{"formula": "Ti9ZnIn2", "sg": "P4/mmm", "xc": "r²SCAN", "quadrupole coupling size (In) [MHz]": 1.30, "highest NQR line (In) [MHz]": 0.217}
{"formula": "hafnium oxysulfide", "sg": "No. 198", "xc": "DD-r2SCANH with spin-orbit coupling", "calculated band gap [eV]": 4.22}
{"formula": "chalcopyrite lithium indium selenide(1 0 2) surface", "sg": "No. 122", "xc": "r2SCAN+rVV10", "surface energy [J/m2]": 0.59}
{"formula": "Ba3In2P4", "sg": "C2/c", "xc": "r2SCAN+rVV10", "vibrational free energy (50 K) [meV/atom]": 28, "vibrational free energy (100 K) [meV/atom]": 22, "vibrational free energy (200 K) [meV/atom]": -1, "vibrational free energy (298 K) [meV/atom]": -35, "vibrational free energy (600 K) [meV/atom]": -183, "vibrational free energy (1000 K) [meV/atom]": -438}
{"formula": "SnYLa₂C", "sg": "No. 123", "xc": "r²SCAN", "field gradient Vzz (La) [×10²¹ V/m²]": -33.9, "field gradient's asymmetry (La)": 0.02, "quadrupole coupling size (La) [MHz]": 169, "highest NQR line (La) [MHz]": 36.2, "field gradient Vzz (Y) [×10²¹ V/m²]": -26.0, "field gradient's asymmetry (Y)": 0.00}
{"formula": "TlNa₂PS₄", "sg": "No. 121", "xc": "GGA-PBEsol", "remark": "doubtful", "mean electron effective mass [m_e]": 1.14}
{"formula": "WTe₄Cl", "sg": "No. 2", "xc": "r2SCAN+rVV10", "calculated least direct gap with spin-orbit coupling [eV]": 0.87}
{"formula": "monoclinic gallium(III) oxide", "case": "tantalum in an interstitial position, in the growth environment that most promotes this defect", "xc": "r2SCAN with HSE06 band edges", "remark": "further charges may be stable", "formation energy with Fermi level at valence band top (charge +3) [eV]": -3.65}
{"formula": "MnCr₂(112̄0) surface", "sg": "No. 164", "case": "9.8-Å-thick slab", "xc": "GGA-PBEsol", "work function [eV]": 5.00}
{"formula": "Ga₂V₆N", "sg": "No. 139", "xc": "r²SCAN", "largest atomic moment [μB]": 0.86, "magnetisation [T]": 0.00, "size of the spin polarisation at Fermi level [%]": 0.00}
{"formula": "CrO₅P", "sg": "No. 9", "xc": "r2SCAN+U", "energy above hull [meV/atom]": 42, "density [g/cm³]": 2.90}
{"formula": "BiMg₂N", "sg": "No. 194", "xc": "r2SCAN, from the Fermi surface", "mean plasma frequency [eV]": 6.28}
{"formula": "MnBa₃Sb₂O₉", "sg": "No. 164", "xc": "r2SCAN+U", "shear modulus [GPa]": 80.6, "Young's modulus [GPa]": 202, "Poisson ratio": 0.25, "density [g/cm³]": 6.76, "hydrostatic bulk modulus [GPa]": 137, "universal anisotropy index": 0.13}
{"formula": "SnScF₅", "sg": "No. 71", "xc": "r2SCAN shifted to the HSE06 gap", "refractive index at 589 nm (along a)": 1.64, "refractive index at 589 nm (along b)": 1.65, "refractive index at 589 nm (along c)": 1.66}
{"formula": "non-crystalline indium-germanium-tellurium (12 at.% In, 17 at.% Ge and 71 at.% Te)", "xc": "r2SCAN+rVV10", "remark": "a learned potential made the glass", "electronic dielectric constant": 16.1, "static dielectric constant": 38.2}
{"formula": "CdGeN2", "sg": "Pna21", "xc": "r²SCAN", "calculated band gap [eV]": 1.44}
{"formula": "CoScSi(2 0 1) surface", "sg": "No. 62", "xc": "r2SCAN+rVV10", "surface energy [J/m2]": 2.14}
{"formula": "CuCo₂Hf₂", "sg": "No. 71", "xc": "r²SCAN", "states at the Fermi level [per eV per atom]": 0.67}
{"formula": "TaZnO₃F", "sg": "No. 2", "xc": "r2SCAN + spin-orbit coupling", "valence spin splitting [meV]": 0.00, "valence spin splitting coefficient α [eV Å]": 0.00, "conduction spin splitting [meV]": 0.00, "conduction spin splitting coefficient α [eV Å]": 0.00}
{"formula": "Zn3Sn2P4Te", "sg": "I-4m2", "xc": "r2SCAN+rVV10", "net magnetic moment [μB/atom]": 0.00}
{"formula": "Ti2FeCo9", "sg": "P4/mmm", "xc": "r²SCAN", "remark": "doubtful", "transverse speed of sound in a polycrystal [km/s]": 2.983, "elastic Debye temperature [K]": 442.2}
{"formula": "SnAg₃", "sg": "No. 194", "case": "+0.8% biaxial strain parallel to (101̄0)", "xc": "r²SCAN", "remark": "doubtful", "density of states within about 0.2 eV of the Fermi level [states/eV per atom]": 0.265}
{"formula": "SrLiBrCl₂", "sg": "No. 11", "xc": "r2SCAN+rVV10", "formation energy [eV/atom]": -2.40}
{"formula": "scheelite-type yttrium orthovanadate", "xc": "r²SCAN", "volume [Å³/atom]": 11.8, "experimental value": "YVO4 (I41/amd): volume = 13.28 Å³/atom (diffraction)"}
{"formula": "Ru₂NbTi", "sg": "No. 225", "xc": "r²SCAN", "reflectance (450 nm) [%]": 63, "reflectance (550 nm) [%]": 57, "reflectance (633 nm) [%]": 53, "reflectance (650 nm) [%]": 52}
{"formula": "Cu₁₀MgSr", "sg": "No. 47", "xc": "r²SCAN", "resistivity times mean free path along worst axis [×10⁻¹⁶ Ω m²]": 15.6}
{"formula": "non-crystalline ZrO₂", "case": "calcium on the zirconium site, averaged over sites, EF = E_VBM, chemical potentials from fcc Ca and ω-phase Zr", "xc": "r²SCAN", "remark": "the same calculation in HSE06 failed its lab check; a learned potential made the glass", "formation energy (charge 0) [eV]": 5.10, "formation energy (charge -1) [eV]": 6.36, "formation energy (charge -2) [eV]": 6.88}
{"formula": "CrMnLaCaO₆", "sg": "No. 7", "xc": "r2SCAN+U and HSE06", "elastic constant (C46) [GPa]": 1.4}
{"formula": "GdP7", "sg": "P21/c", "xc": "r²SCAN", "Curie Weiss temperature [K]": -7.7}
{"formula": "Ga₃Sr₃N₅", "sg": "No. 2", "xc": "HSE12", "calculated widest gap near the Fermi level [eV]": 2.965, "calculated gap between filled and empty levels [eV]": 2.965}
{"formula": "In₃Ni₂Ca₃", "sg": "No. 12", "xc": "r²SCAN", "unscreened plasma energy of free electrons [eV]": 4.30, "least unscreened plasma energy over polarisations [eV]": 3.36, "lowest plasmon [eV]": 11.52, "plasmonic quality −ε1/ε2 at 633 nm": 0.46, "sunlight absorbed by an opaque piece [%]": 37, "daylight through a 10 nm film [%]": 35}
{"formula": "TiTeS", "sg": "No. 8", "xc": "rVV10", "mean distance from Te to its 3 nearest neighbours [Å]": 2.858, "mean distance from S to its 3 nearest neighbours [Å]": 2.431}